First-principles data

half-Heusler LiZnP
functional: rev-vdW-DF2
calculated VBM–CBM gap: 1.3 eV
measured: band gap = 2.04 eV (optical measurement at room temperature)

BaB$_{2}$O$_{4}$ [C2/c, no. 15]
functional: r2SCAN
mass density: 3.75 g cm⁻³
decomposition energy ΔE$_{d}$ (compound minus competing phases): 12 meV per atom
E$_{coh}$ per atom: 6.56 eV/atom
measured: BaB2O4 (β, R3c): density = 3.849 g/cm³

L12 PdCu3 [Pm-3m], -0.8% biaxial strain in the (001) plane
functional: r2SCAN
remark: without LO-TO splitting
maximum zone-center phonon frequency (no LO-TO splitting): 247 1/cm

PbO [Ibam, no. 72]
functional: r²SCAN+rVV10
mean atomic volume: 19 Å³ per atom
measured: PbO (P4/nmm): volume = 19.65 Å³/atom (30 K, diffraction)

Ba$_{2}$TiPbO$_{6}$ [Fm$\bar{3}$m, no. 225]
functional: PBEsol
orientationally averaged electronic relative permittivity ε$_{r}$,∞: 6.139

SrSi$_{2}$ [P6$_{3}$/mmc, no. 194]
functional: r2SCAN
mean atomic volume: 23 Å³ per atom
measured: SrSi2 (P4132): volume = 23.26 Å³/atom (diffraction)

Cs$_{2}$AgAuCl$_{6}$ [I4/mmm, no. 139]
functional: r²SCAN, of the electrons alone, at long wavelengths
double refraction: 1.406
refractive index: 2.969

P in Si(001) under Br at Δμ = −0.5 eV
functional: VASP (PBE)
surface energy (E$_{surf}$): 0.805 J/m2
chemical potential at which the surface clears: -0.938 eV
mean surface stress τ: -0.0959 N/m
phase-boundary distance: 0.40 eV
energy of the segregated relative to the unsegregated state: -1.05 eV

Al$_{5}$P$_{2}$As$_{3}$ [Imm2, no. 44]
functional: PBE0
calculated maximum gap around the Fermi energy: 2.806 eV
calculated HOMO-LUMO energy gap ΔE$_{HL}$: 2.806 eV

Rb$_{5}$I$_{3}$BrCl [R3m, no. 160]
functional: r²SCAN+rVV10
mean atomic volume: 44 Å³ per atom

RbFeAl$_{2}$F$_{9}$ [Cmmm, no. 65]
functional: r2SCAN
calculated E$_{g}$ (direct): 1.59 eV

CsKF$_{2}$ [Fm$\bar{3}$m, no. 225]
functional: r²SCAN+rVV10
mean atomic volume: 20 Å³ per atom

BaH(BH$_{4}$) [F$\bar{4}$3m, no. 216]
functional: r²SCAN+rVV10
bulk modulus B: 31 GPa

LaVN$_{3}$ [P1, no. 1]
functional: at 0 K, r²SCAN
largest component of the clamped Pockels tensor: 9.88 pm/V
clamped (n³r/ε)_max with ε along the field: 14.38 pm/V
maximum n³r (clamped): 353.1 pm/V

TaI$_{4}$Br [Cc, no. 9]
functional: HSE06
calculated VBM–CBM gap: 2.2 eV

Na4Mg(SCN)6 [P-31c]
functional: r2SCAN
net magnetic moment μ: 0.0 μ_B/atom